RbUReO6 (Imm2) was studied in r²SCAN+U, where its calculated E_g^dir equals 0.16 eV and its calculated energy gap including spin-orbit interaction equals 0.07 eV.
Within DFT-HSE06, SrCaYBiO6 (P-1) is found to have a calculated E_g^dir of 4.00 eV and a calculated energy gap including spin-orbit interaction of 3.85 eV.
Within r²SCAN+U, ilmenite nickel titanate (R-3) is found to have a calculated E_g^dir of 3.27 eV.
BaB4O6F2 (Cc) was studied in DFT-HSE06, where its calculated E_g^dir equals 7.06 eV and its calculated energy gap including spin-orbit interaction equals 6.97 eV.
Rb3Ba2PuO6 (C2/m) was studied in r²SCAN+U, where its calculated E_g^dir equals 1.85 eV and its calculated energy gap including spin-orbit interaction equals 1.88 eV.
Within DFT-HSE06, C12H12N2O4 (Cc) is found to have a calculated E_g^dir of 4.52 eV and a calculated energy gap including spin-orbit interaction of 4.45 eV.
When BaIn2O4 (monoclinic, P21/c) is measured, the band gap is 2.8 eV (powder, diffuse reflectance). BaIn2O4 (P21/m) was studied in DFT-HSE06, where its calculated E_g^dir equals 3.81 eV and its calculated energy gap including spin-orbit interaction equals 3.70 eV.
In the lab, RbSn2Br5 (I4/mcm) shows an optical gap of 3.2 eV (powder, optical spectroscopy). RbSn2Br5 (I4/mcm) (lattice parameters and atomic positions from r2SCAN+rVV10) was studied in HISS, where its calculated E_g^dir equals 3.54 eV.
Within DFT-HSE06, LiSmO2 (P2_1/c) (remark: 4f levels left out) is found to have a calculated E_g^dir of 5.53 eV.
InUBr6 (R-3) was studied in DFT-HSE06, where its calculated E_g^dir equals 1.85 eV.
Within r²SCAN+U, MnCr3(PO4)4 (Pm) is found to have a calculated E_g^dir of 1.43 eV.
Within DFT-HSE06, AgBSe2 (C2/c) is found to have a calculated E_g^dir of 2.30 eV and a calculated energy gap including spin-orbit interaction of 1.92 eV.
Within DFT-HSE06, Li2NiMn2O6 (Cmce) is found to have a calculated E_g^dir of 3.31 eV.
Ba4GeAs4 (P4_2/nmc) was studied in DFT-HSE06, where its calculated E_g^dir equals 0.82 eV and its calculated energy gap including spin-orbit interaction equals 0.74 eV.
MnFeO2(OH) (P2_1/m) was studied in r²SCAN+U+rVV10, where its calculated E_g^dir equals 1.22 eV.
Measurements on AgCd2GaS4 (orthorhombic) find an optical gap of 2.15 eV (300 K, n-type). Measurements on AgCd2GaS4 (orthorhombic, Pmn21) find an optical gap of 2.15 eV (300 K). AgCd2GaS4 (I-42m) was studied in DFT-HSE06, where its calculated E_g^dir equals 2.10 eV and its calculated energy gap including spin-orbit interaction equals 2.09 eV.